First-principles data

Cu3Au-type Ir₃Hf, (001) biaxial strain, ε = +1.2% / PET-OMAD-S (machine-learned potential) (remark: without LO-TO splitting) / top zone-centre optical mode: 172 cm⁻¹
ZnTe (zinc telluride) (space group P6₄22) / r2SCAN+rVV10 (remark: without LO-TO splitting) / top zone-centre optical mode: 198 cm⁻¹; vs expt.: ZnTe (zinc blende, F-43m): highest zone-centre phonon 177 cm⁻¹ (single crystal, 300 K, off-resonance Raman)
Bi₂PbSi₂O₈ (space group R-3m) / r2SCAN+rVV10 (remark: without LO-TO splitting) / top zone-centre optical mode: 896 cm⁻¹
NiRuGe₂ (space group P4/mmm) / GGA-PBEsol (remark: without LO-TO splitting) / top zone-centre optical mode: 258 cm⁻¹
rock-salt thallium bromide / PET-OMAD-S (machine-learned potential) (remark: without LO-TO splitting) / top zone-centre optical mode: 60 cm⁻¹; vs expt.: TlBr (Pm-3m): zone-centre TO phonon 43 cm⁻¹ (infrared reflectivity oscillator fit)
AcBiO2Se (space group Cm) / r²SCAN (remark: without LO-TO splitting) / top zone-centre optical mode: 476 cm⁻¹
Cr3Si-type PtTi₃ / GGA-PBEsol (remark: without LO-TO splitting) / top zone-centre optical mode: 315 cm⁻¹
Pb₂MgS₂Se (space group I4/mmm) / GGA-PBEsol (remark: without LO-TO splitting) / top zone-centre optical mode: 267 cm⁻¹
rock-salt RbI (space group Fm-3m) / GGA-PBEsol (remark: without LO-TO splitting) / top zone-centre optical mode: 74 cm⁻¹; vs expt.: RbI (Fm-3m): highest zone-centre phonon 76 cm⁻¹ (film, far-infrared transmission)
LiNbWO6 (space group R3) / r²SCAN (remark: without LO-TO splitting) / top zone-centre optical mode: 977 cm⁻¹
NbHfN₂ (space group P-6m2) / PET-OMAD-S (machine-learned potential) (remark: without LO-TO splitting) / top zone-centre optical mode: 621 cm⁻¹
xenotime-type lutetium phosphate / GGA-PBEsol (remark: without LO-TO splitting) / top zone-centre optical mode: 1041 cm⁻¹; vs expt.: highest zone-centre phonon 1069 cm⁻¹ (single crystal, polarized micro-Raman at room temperature)
SrPd2Si2 (space group I4/mmm) / GGA-PBEsol (remark: without LO-TO splitting) / top zone-centre optical mode: 314 cm⁻¹
Co₂RhTa (space group P4/mmm) / GGA-PBEsol (remark: without LO-TO splitting) / top zone-centre optical mode: 259 cm⁻¹
SnCdSiS₄ (space group I-4) / r2SCAN+rVV10 (remark: without LO-TO splitting) / top zone-centre optical mode: 508 cm⁻¹
NaCl-type sodium bromide, (110) biaxial strain, ε = -0.5% / GGA-PBEsol (remark: without LO-TO splitting) / top zone-centre optical mode: 142 cm⁻¹; vs expt.: NaBr (Fm-3m): highest zone-centre phonon 135 cm⁻¹ (film, far-infrared transmission)
TiGe (space group P6₃/mmc) / r²SCAN (remark: without LO-TO splitting) / top zone-centre optical mode: 326 cm⁻¹
Ba(N₃)₂ (barium azide) (space group C2/m) / HSE (remark: without LO-TO splitting) / top zone-centre optical mode: 2215 cm⁻¹
Zn₂SeTe (space group P3m1), +3% strain along the [0001] axis, no transverse cell relaxation / Stillinger-Weber (force field) (remark: without LO-TO splitting) / top zone-centre optical mode: 306 cm⁻¹
NaN₃ (sodium azide) (space group R-3m) / PET-OMat-S (machine-learned potential) (remark: without LO-TO splitting) / top zone-centre optical mode: 2234 cm⁻¹
O3-lithium cobalt oxide, biaxially strained by -1.5% in the (11-20) plane, cell otherwise fixed / BLYP (remark: without LO-TO splitting) / top zone-centre optical mode: 573 cm⁻¹; vs expt.: unstrained LiCoO2 (R-3m): highest zone-centre phonon 594 cm⁻¹ (powder, Raman mapping)
Al₂CuAg (space group P3m1) / PET-MAD-S 1.6 (machine-learned potential) (remark: without LO-TO splitting) / top zone-centre optical mode: 340 cm⁻¹
half-Heusler TiPtGe (space group F-43m), at 3 GPa / PET-OMAD-S (machine-learned potential) (remark: without LO-TO splitting) / top zone-centre optical mode: 255 cm⁻¹
Cu₂AgIr (space group I-4m2) / GGA-PBEsol (remark: without LO-TO splitting) / top zone-centre optical mode: 223 cm⁻¹
CsCdF₃ (cesium cadmium fluoride) (space group P6₃/mmc) / r²SCAN (remark: without LO-TO splitting) / top zone-centre optical mode: 390 cm⁻¹
hcp Sc (space group P63/mmc), -4.5% uniaxial strain along [0001], other dimensions held / PET-OMAD-S (machine-learned potential) (remark: without LO-TO splitting) / top zone-centre optical mode: 228 cm⁻¹; vs expt.: unstrained Sc (P63/mmc): highest zone-centre phonon 230.5 cm⁻¹ (inelastic neutron scattering)
CoAgAl2 (space group Fm-3m) / GGA-PBEsol (remark: without LO-TO splitting) / top zone-centre optical mode: 291 cm⁻¹
La₂Te₂S (space group P-3m1) / GGA-PBEsol (remark: without LO-TO splitting) / top zone-centre optical mode: 199 cm⁻¹
rock-salt lead selenide (space group Fm-3m), at p = 6 GPa / GGA-PBE (remark: without LO-TO splitting) / top zone-centre optical mode: 79 cm⁻¹; vs expt.: PbSe (NaCl type, Fm-3m) at ambient pressure: zone-centre TO phonon 44 cm⁻¹ (77 K)
zinc-blende AlAs (space group F-43m), +1% biaxial strain in the (111) plane / GGA-PBEsol (remark: without LO-TO splitting) / top zone-centre optical mode: 350 cm⁻¹; vs expt.: unstrained AlAs (zinc blende, F-43m): highest zone-centre phonon 363 cm⁻¹ (Raman)
hcp rhenium (space group P6₃/mmc), biaxially strained by +2.4% in the (0001) plane, cell otherwise fixed / PET-OMAD-S (machine-learned potential) (remark: without LO-TO splitting) / top zone-centre optical mode: 135 cm⁻¹
AlGaN₂ (space group P4/mmm), ε_[001] = -2%, uniaxial / LDA (remark: without LO-TO splitting) / top zone-centre optical mode: 728 cm⁻¹